Calculated properties

1. rubidium silver mercury chloride (Rb2AgHgCl6) [P21/c, #14]: r2SCAN+rVV10 modulus of the Ag atomic spin moment with SO coupling 0.31 Bohr magnetons
2. Fe-Co-Ir compound Fe6CoIr5 [Immm, #71]: DFT-r2SCAN μ_0M_s 1.94 T, spin polarization at the Fermi level -78 %
3. silver zinc indium telluride (AgZn2InTe4) [I-42m, #121]: HSE06+SOC intrinsic Saa(900 K) -444 uV/K, intrinsic Scc(900 K) -423 uV/K
4. titanium vanadium tungsten nitride (TiV2WN4) [P3m1, #156]: DFT-r2SCAN average volume per atom 9.2 A^3/atom
5. barium holmium indium selenide (Ba2HoInSe5) [Cmc21, #36], (010) surface plane, outermost layer Se, subsurface InSe: r2SCAN+rVV10 (remark: 4f levels left out) occupied surface-state energy relative to the VBM 0.62 eV, isotropic part of the surface stress tensor (positive for tension) 0.4 N/m
6. NiInTeO6 [P42nm, #102]: r2SCAN+U bulk/shear modulus ratio 3.73, speed of longitudinal sound waves 5.89 km s⁻¹, S-wave velocity VS 2.62 km s⁻¹, Debye-averaged speed of sound 2.95 km s⁻¹, T_Debye 391 K, minimal lattice thermal conductivity (k_min) 1.2 W/m·K
7. Eu2H3Br [P-3m1, #164], at 300 K: DFT-r2SCAN wavenumber below which vibrational modes carry 50% of the heat current 61 1/cm, wavenumber below which vibrational modes carry 90% of the heat current 101 1/cm
8. Ca4MgB3N6 [Im-3m]: DFT-r2SCAN elastic stiffness constant C11 147 GPa, elastic stiffness constant C12 74.4 GPa, elastic stiffness constant C44 48.8 GPa
9. Sc-Co-Ru-In compound ScCoRuIn [F-43m, #216]: DFT-r2SCAN indium 5s occupation number per atom 1.1, EF-referenced center of mass of the occupied In 5s partial DOS -6.26 eV, indium 5p occupation number per atom 2.4, EF-referenced center of mass of the occupied In 5p partial DOS -2.80 eV
10. CaAlOsO6 [P-31c]: DFT-r2SCAN magnetic moment on the osmium atom 0.46 Bohr magnetons, magnetic moment on the oxygen atom 0.03 Bohr magnetons
11. Ca3Cu2O4Br2 [I4/mmm, #139], at 600 K: r2SCAN+rVV10 phononic part of the thermal conductivity 2.1 W/m·K, phonon thermal conductivity of the isotopically pure crystal 2.1 W/m·K, lattice thermal conductivity κL for 100 nm grains 1.9 W/m·K, phononic thermal diffusivity 0.83 mm²/s, constant-volume heat capacity 2.54 MJ/(m³ K), heat-capacity-weighted relative anharmonic linewidth (% of phonon frequency) 7.4
12. indium aluminum antimonide (In7AlSb8) [F-43m, #216], at 300 K: r2SCAN+rVV10 median MFP of heat-carrying phonons 260 nm, median speed of heat-carrying phonons 1.9 km s⁻¹, median relaxation time of heat-carrying phonons 130 ps
13. Ni3VTe2Se2 [Cmm2]: DFT-r2SCAN net magnetic moment μ 0.33 Bohr magnetons per atom
14. Fe-Co-Ir compound Fe3Co2Ir3 [Pmmm, #47]: DFT-r2SCAN principal EFG component Vzz at the Co site 0.91 ×10²¹ V/m², asymmetry parameter η of the Co EFG tensor 0.72, Co quadrupolar coupling magnitude 9.27 MHz, Co NQR frequency ν_NQR (highest line) 1.88 MHz
15. In2Ga3As3S3 [Pmm2]: r2SCAN+SOC ratio of a-axis electrical conductivity to relaxation time at 900 K without doping 0.0034 ×10¹⁸ per Ω m s, undoped conductivity σ along lattice vector b divided by scattering time τ at 900 K 0.0021 ×10¹⁸ per Ω m s, intrinsic c-axis conductivity normalised by the relaxation time τ at 900 K 0.0022 ×10¹⁸ per Ω m s
16. Ti-Cr compound Ti2Cr [Cmcm, #63], at 8 GPa: HSE12 frequency of the lowest Γ-point optical mode (negative values denote imaginary frequencies) 98.40 1/cm
17. Ba-Mg-Ga compound Ba3MgGa [Cmcm, #63]: r2SCAN+rVV10 elastic shear modulus 10.1 GPa, Young's modulus (Y) 24.7 GPa, negative ratio of transverse to axial strain 0.23, mass density 4.05 g cm⁻³, K 14.9 GPa
18. Cr3Sb(PO4)6 [P1, #1]: r2SCAN+U E above hull 48 meV/atom, mass density 3.33 g cm⁻³, spin-orbit-corrected formation energy per atom -2.179 eV/atom
19. scandium tin nitride (Sc2SnN) [P63/mmc, #194]: MS0 (remark: doubtful: it includes the strain energy of another functional's geometry) ΔHf -1.36 eV/atom
20. Sc-Ni-Al compound Sc2NiAl [P4/mmm, #123]: vdW-DF2 electronic DOS in a window of about ±0.2 eV centered on the Fermi energy 0.666 states/eV per atom, mean carrier speed at the Fermi energy 2.977 10⁵ m/s
21. KSb2F7 [P21/c, #14]: r2SCAN+rVV10 distance between the nearest antimony and fluorine atoms 1.93 Å, distance between the nearest potassium and fluorine atoms 2.59 Å
22. beta-MoSi2 [P6222], +3.6% shear strain between [1-100] and [0001]: DFT-PBEsol (remark: without LO-TO splitting) ω_max(Γ) 418 1/cm [experimental value: unstrained MoSi2 (I4/mmm): highest zone-centre phonon 440 cm⁻¹ (Raman scattering)]
23. Sc-Rh-Al compound ScRh2Al [Fm-3m, #225], (111) surface plane, outermost layer Rh, subsurface Al: DFT-r2SCAN work function φ 4.70 eV
24. Hf-V-Al compound HfVAl2 [I4/mmm, #139]: DFT-r2SCAN electrical resistivity at 300 K 18.7 μΩ·cm